First-principles data

[r²SCAN] MnMgCu2S4 (I-42m): ΔE_hull = 58 meV/atom, E_coh per atom = 3.86 eV/atom, DOS at the Fermi level = 0.33 per eV per atom, unrenormalized Sommerfeld coefficient γ0 = 6.24 mJ/(mol K²), mass density = 3.60 g/cm3
[r²SCAN] Ba2Ni (P42/mnm): ΔE_hull = 100 meV/atom, E_coh per atom = 2.82 eV/atom, DOS at the Fermi level = 0.39 per eV per atom, unrenormalized Sommerfeld coefficient γ0 = 2.76 mJ/(mol K²), mass density = 4.45 g/cm3
[r²SCAN+rVV10] a-Si-N-C (36 at.% N and 5 at.% C, balance Si, 2.618 g/cc) (remark: a learned potential made the glass): S_vib at room temperature = 1.60 k_B per atom, zero-point energy per atom = 91.5 meV/atom
[r²SCAN] Hf3C2N (Immm): ΔE_hull = 0.0 meV/atom, E_coh per atom = 7.95 eV/atom, DOS at the Fermi level = 0.17 per eV per atom, unrenormalized Sommerfeld coefficient γ0 = 2.46 mJ/(mol K²), mass density = 13.01 g/cm3, formation energy per atom including spin-orbit coupling = -1.425 eV/atom
[r²SCAN] SrCo2Ge2 (I4/mmm): ΔE_hull = 0.0 meV/atom, E_coh per atom = 4.16 eV/atom, DOS at the Fermi level = 0.29 per eV per atom, unrenormalized Sommerfeld coefficient γ0 = 3.40 mJ/(mol K²), mass density = 6.50 g/cm3
[PBEsol+DMFT at 600 K with a fixed double counting] Mn3Ti2Si (P6_3/mmc), double counting: fixed, bands: pbesol, kelvin: 600: magnetic-ion contribution to the states at the poorer edge of the DMFT gap (0 if there is no gap or a wide band sets it) = 0.00 %, electronic heat capacity coefficient by DMFT = 27.6 mJ/(mol K²)
[r²SCAN] Zn3Zr2Sc3 (Immm): ΔE_hull = 35 meV/atom, E_coh per atom = 3.76 eV/atom, DOS at the Fermi level = 0.67 per eV per atom, unrenormalized Sommerfeld coefficient γ0 = 12.56 mJ/(mol K²), mass density = 5.38 g/cm3
[r²SCAN+U] Na2FeSO4F3 (P2_1/m): vibrational entropy at 50 K = 24 J/(mol K), vibrational entropy at 100 K = 76 J/(mol K), vibrational entropy at 200 K = 172 J/(mol K), vibrational entropy at 298 K = 248 J/(mol K), vibrational entropy at 600 K = 408 J/(mol K), vibrational entropy at 1000 K = 539 J/(mol K)
[first-order quasi-harmonic phonons in HSE06 (with r²SCAN's k-mesh correction)] calcium ferrite-type magnesium aluminum oxide (MgAl2O4) (Pnma): HSE06-calculated bulk modulus in the Reuss approximation at room temperature = 205.2 GPa, average linear CTE (300–1000 K, HSE06) = 10.93 ×10⁻⁶ K⁻¹, HSE06 direction-averaged linear CTE at room temperature = 8.8 ×10⁻⁶ K⁻¹, average Grüneisen parameter at room temperature (HSE06) = 1.69, specific heat at constant pressure at room temperature calculated with HSE06 = 120.4 J/(mol K), HSE06-calculated thermal pressure slope αV·KT at room temperature = 5.53 MPa/K [experimental value: bulk modulus = 213 GPa (calcium ferrite type, pressure derivative fixed to 4); MgAl2O4 (Fd-3m): Grüneisen parameter = 1.17 (300 K, resonant-sphere elastic moduli with measured thermal expansion); MgAl2O4 (spinel, Fd-3m): linear thermal expansion coefficient = 7.45 10⁻⁶/K (single crystal, 298 to 1073 K), heat capacity = 120 J/(mol K)]
[PBEsol+DMFT] CoRuSi (P4/nmm), -1.5% (001) biaxial strain: Sommerfeld coefficient γ = 15.402 mJ/(mol K²)
[r²SCAN] Al4Ga4Fe4Sc (I4/mmm): ΔE_hull = 7 meV/atom, E_coh per atom = 4.04 eV/atom, DOS at the Fermi level = 0.49 per eV per atom, unrenormalized Sommerfeld coefficient γ0 = 14.9 mJ/(mol K²), mass density = 5.87 g/cm3
[r²SCAN] InPtCa2O6 (P2_1/c): ΔE_hull = 52 meV/atom, E_coh per atom = 4.91 eV/atom, DOS at the Fermi level = 0.43 per eV per atom, unrenormalized Sommerfeld coefficient γ0 = 10.1 mJ/(mol K²), mass density = 6.59 g/cm3, formation energy per atom including spin-orbit coupling = -2.002 eV/atom
[r²SCAN] CaNiCN (P4/nmm): ΔE_hull = 45 meV/atom, E_coh per atom = 5.36 eV/atom, DOS at the Fermi level = 0.30 per eV per atom, unrenormalized Sommerfeld coefficient γ0 = 2.88 mJ/(mol K²), mass density = 4.71 g/cm3
[r²SCAN, harmonic, at constant volume] AlBa3N3 (P6_3/m): harmonic heat capacity at 298 K by r2SCAN = 148.4 J/(mol K)
[r²SCAN] Bi3Au8Sr (R3m): ΔE_hull = 37 meV/atom, E_coh per atom = 3.21 eV/atom, DOS at the Fermi level = 0.26 per eV per atom, unrenormalized Sommerfeld coefficient γ0 = 7.4 mJ/(mol K²), mass density = 14.45 g/cm3, formation energy per atom including spin-orbit coupling = -0.190 eV/atom
[PBEsol+DMFT] Pt2Ru (I4/mmm): Sommerfeld coefficient γ = 11.307 mJ/(mol K²)